Computed values

| formula | symmetry | system | method | result | measured |
|---|---|---|---|---|---|
| Al2CO | I-42d | - | DFT (PBEsol) | min. optical phonon freq. at Γ (imag. as negative) 265.2 cm^-1; mean electronic dielectric constant ε_∞ 5.721; directionally averaged linear coefficient of thermal expansion (CTE) at room temperature 5.041 10⁻⁶/K; heat-capacity-weighted average of the mode Grüneisen parameters at room temperature 0.970; constant-pressure heat capacity at room temperature 67.44 J/(mol K); S(298.15 K) 52.16 J/(mol K) | - |
| orthorhombic Pd2Pt5V | Pbam | - | r2SCAN meta-GGA | E_hull 33 meV atom⁻¹; cohesive energy of the solid 5.43 eV atom⁻¹; DOS at E_F 0.96 per eV per atom; γ_bare 18.08 mJ/(mol K²); D_calc 17.27 g/cm3; SOC-corrected formation energy -0.266 eV atom⁻¹ | - |
| hexagonal AlRhSc | P-62m | - | r2SCAN meta-GGA | E_hull 70 meV atom⁻¹; cohesive energy of the solid 5.29 eV atom⁻¹; DOS at E_F 0.60 per eV per atom; γ_bare 4.26 mJ/(mol K²); D_calc 5.71 g/cm3 | - |
| CuO2Br | R-3m | - | PBEsol+DMFT | electronic specific heat coefficient 26.344 mJ/(mol K²) | - |
| tetragonal B2Co5Sc2Si | P4/mbm | - | r2SCAN meta-GGA | E_hull 0.0 meV atom⁻¹; cohesive energy of the solid 5.40 eV atom⁻¹; DOS at E_F 0.25 per eV per atom; γ_bare 5.8 mJ/(mol K²); D_calc 6.71 g/cm3 | - |
| orthorhombic GdIrO3 | Cmcm | - | PET-OMat, harmonic, at constant volume, on a structure that the potential relaxed and DFT didn't | MLIP harmonic C_V(298 K) 98.5 J/(mol K) | - |
| monoclinic F12K2RhZn3 | C2/m | - | r2SCAN meta-GGA | E_hull 71 meV atom⁻¹; cohesive energy of the solid 3.68 eV atom⁻¹; DOS at E_F 0.22 per eV per atom; γ_bare 9.4 mJ/(mol K²); D_calc 3.53 g/cm3 | - |
| LaRhNiSnSb | P4/nmm | - | PBEsol+DMFT | electronic specific heat coefficient 6.735 mJ/(mol K²) | - |
| LaAu5Ga2 | Immm | - | r2SCAN meta-GGA | E_hull 28 meV atom⁻¹; cohesive energy of the solid 3.83 eV atom⁻¹; DOS at E_F 0.35 per eV per atom; γ_bare 6.56 mJ/(mol K²); D_calc 13.06 g/cm3; SOC-corrected formation energy -0.497 eV atom⁻¹ | - |
| MgPd7Sb2 | I4/mmm | - | r2SCAN meta-GGA | E_hull 51 meV atom⁻¹; cohesive energy of the solid 4.01 eV atom⁻¹; DOS at E_F 0.29 per eV per atom; γ_bare 6.8 mJ/(mol K²); D_calc 9.56 g/cm3; SOC-corrected formation energy -0.455 eV atom⁻¹ | - |
| tetragonal CuPd9Ti2 | P4/mmm | - | r2SCAN meta-GGA | E_hull 7 meV atom⁻¹; cohesive energy of the solid 4.66 eV atom⁻¹; DOS at E_F 0.57 per eV per atom; γ_bare 16.2 mJ/(mol K²); D_calc 10.59 g/cm3 | - |
| hexagonal InN2SiTi4 | P-6m2 | - | r2SCAN meta-GGA | E_hull 57 meV atom⁻¹; cohesive energy of the solid 5.67 eV atom⁻¹; DOS at E_F 0.52 per eV per atom; γ_bare 9.92 mJ/(mol K²); D_calc 5.65 g/cm3 | - |
| orthorhombic AuCoCuLa2 | Cmcm | - | r2SCAN meta-GGA | E_hull 83 meV atom⁻¹; cohesive energy of the solid 4.33 eV atom⁻¹; DOS at E_F 0.81 per eV per atom; γ_bare 9.60 mJ/(mol K²); D_calc 8.20 g/cm3; SOC-corrected formation energy -0.360 eV atom⁻¹ | - |
| Ti6MoAl5 | Cmmm | - | r2SCAN meta-GGA | E_hull 66 meV atom⁻¹; cohesive energy of the solid 4.67 eV atom⁻¹; DOS at E_F 0.79 per eV per atom; γ_bare 22.4 mJ/(mol K²); D_calc 4.49 g/cm3 | - |
| NiCrO4 | Cmcm | - | harmonic phonons (r²SCAN, with PBEsol+U's Born charges) | vibrational entropy S_vib at 298 K (r2SCAN) 102.6 J/(mol K); constant-volume heat capacity at 298 K (r2SCAN, harmonic approximation) 107.4 J/(mol K); r2SCAN frequency of the highest-lying Γ phonon before the LO-TO correction 976 cm^-1; largest-magnitude imaginary frequency in the r2SCAN phonon spectrum (shown as negative, 0 if none) 0 cm^-1; r2SCAN frequency of the lowest optical mode at Γ (negative values denote imaginary frequencies) 155 cm^-1; mean vibrational frequency from the r²SCAN functional 418 cm^-1 | highest zone-centre phonon 925 cm⁻¹ (powder, infrared absorption) |
| A15 Nb3Sb | - | at p = 2 GPa | DFT (PBEsol) | min. optical phonon freq. at Γ (imag. as negative) 116.1 cm^-1; directionally averaged linear coefficient of thermal expansion (CTE) at room temperature 6.547 10⁻⁶/K; heat-capacity-weighted average of the mode Grüneisen parameters at room temperature 1.738; constant-pressure heat capacity at room temperature 96.24 J/(mol K); S(298.15 K) 124.72 J/(mol K) | Nb0.75Sb0.25 (alloy, Pm-3n) at ambient pressure: heat capacity 24.45 J/(mol K) (300 K, heat-pulse calorimetry) |
| orthorhombic AsCrNi | Pnma | - | r2SCAN meta-GGA | E_hull 0.0 meV atom⁻¹; cohesive energy of the solid 4.01 eV atom⁻¹; DOS at E_F 0.20 per eV per atom; γ_bare 1.38 mJ/(mol K²); D_calc 7.67 g/cm3 | - |
| Zn2Sn2Sb3As | C2 | - | r²SCAN+rVV10, harmonic | max. phonon freq. (r2SCAN) 230 cm^-1; vibrational entropy S_vib at 298 K (r2SCAN) 320.0 J/(mol K); RMS displacement of Sn along one axis at 0 K (r2SCAN) 0.0401 Å; r2SCAN Sn-projected mean phonon frequency ⟨ω⟩ 129 cm^-1; mean force constant of Sn (r2SCAN) 145 N/m | - |
| rhombohedral HfPu3Rb4S8 | R-3m | - | r²SCAN+rVV10 | E_hull 16 meV atom⁻¹; cohesive energy of the solid 4.74 eV atom⁻¹; DOS at E_F 0.53 per eV per atom; γ_bare 20.0 mJ/(mol K²); D_calc 5.76 g/cm3; SOC-corrected formation energy -1.863 eV atom⁻¹ | - |
| triclinic LaNiO4 | P-1 | - | r²SCAN+U, quasi-harmonic to first order, at constant pressure, with the electrons' part, if any | r2SCAN+U isobaric heat capacity at room temperature 116.4 J/(mol K) | - |
| Ti4Mo3Ir | Pmmm | - | r2SCAN meta-GGA | E_hull 72 meV atom⁻¹; cohesive energy of the solid 5.68 eV atom⁻¹; DOS at E_F 1.11 per eV per atom; γ_bare 21.04 mJ/(mol K²); D_calc 9.06 g/cm3; SOC-corrected formation energy -0.335 eV atom⁻¹ | - |
| Zr6IrPt | I4/mmm | - | r2SCAN meta-GGA | E_hull 84 meV atom⁻¹; cohesive energy of the solid 6.39 eV atom⁻¹; DOS at E_F 0.80 per eV per atom; γ_bare 15.12 mJ/(mol K²); D_calc 9.46 g/cm3; SOC-corrected formation energy -0.510 eV atom⁻¹ | - |
| rhombohedral CrMo3Zr2 | R-3m | - | r2SCAN meta-GGA | E_hull 35 meV atom⁻¹; cohesive energy of the solid 5.36 eV atom⁻¹; DOS at E_F 0.56 per eV per atom; γ_bare 7.92 mJ/(mol K²); D_calc 8.16 g/cm3 | - |
| YMgCu2Ge2 | P-3m1 | - | r2SCAN meta-GGA | E_hull 21 meV atom⁻¹; cohesive energy of the solid 4.07 eV atom⁻¹; DOS at E_F 0.33 per eV per atom; γ_bare 4.62 mJ/(mol K²); D_calc 6.23 g/cm3 | - |
| cubic BGa | Im-3 | - | PET-MAD, harmonic, at constant volume, on a structure that the potential relaxed and DFT didn't | MLIP harmonic C_V(298 K) 35.0 J/(mol K) | - |
| monoclinic Au5Ba12Ir2 | C2/m | - | r2SCAN meta-GGA | E_hull 22 meV atom⁻¹; cohesive energy of the solid 3.44 eV atom⁻¹; DOS at E_F 0.61 per eV per atom; γ_bare 27.4 mJ/(mol K²); D_calc 6.24 g/cm3; SOC-corrected formation energy -0.488 eV atom⁻¹ | - |
| SrP2S6 | C2/c | - | r²SCAN+rVV10 | isochoric molar heat capacity at 50 K 56.7 J/(mol K); isochoric molar heat capacity at 100 K 109.8 J/(mol K); isochoric molar heat capacity at 200 K 165.6 J/(mol K); isochoric molar heat capacity at 298 K 190.8 J/(mol K); isochoric molar heat capacity at 600 K 214.2 J/(mol K); isochoric molar heat capacity at 1000 K 220.5 J/(mol K) | - |
| CaSnO3 | Pnma | - | r2SCAN meta-GGA | 50 K vibrational entropy 4.0 J/(mol K); 100 K vibrational entropy 21.0 J/(mol K); 200 K vibrational entropy 62.5 J/(mol K); 298 K vibrational entropy 98.0 J/(mol K); 600 K vibrational entropy 174.0 J/(mol K); 1000 K vibrational entropy 235.0 J/(mol K) | standard entropy 83.7 J/(mol K) (298 K) |
| tetragonal Al3Au4La2Zn | P-4m2 | - | r2SCAN meta-GGA | E_hull 7 meV atom⁻¹; cohesive energy of the solid 4.15 eV atom⁻¹; DOS at E_F 0.58 per eV per atom; γ_bare 13.6 mJ/(mol K²); D_calc 9.68 g/cm3; SOC-corrected formation energy -0.802 eV atom⁻¹ | - |
| tetragonal Ag2As2Sr | P4/nmm | - | r2SCAN meta-GGA | E_hull 70 meV atom⁻¹; cohesive energy of the solid 3.15 eV atom⁻¹; DOS at E_F 0.34 per eV per atom; γ_bare 4.05 mJ/(mol K²); D_calc 6.76 g/cm3 | - |
| tetragonal CaPd2Zr | P4/mmm | - | r2SCAN meta-GGA | E_hull 1 meV atom⁻¹; cohesive energy of the solid 4.68 eV atom⁻¹; DOS at E_F 0.63 per eV per atom; γ_bare 5.92 mJ/(mol K²); D_calc 6.93 g/cm3 | - |
| orthorhombic Pd2RhSi | Fmmm | - | r2SCAN meta-GGA | E_hull 102 meV atom⁻¹; cohesive energy of the solid 5.07 eV atom⁻¹; DOS at E_F 0.59 per eV per atom; γ_bare 5.52 mJ/(mol K²); D_calc 10.2 g/cm3 | - |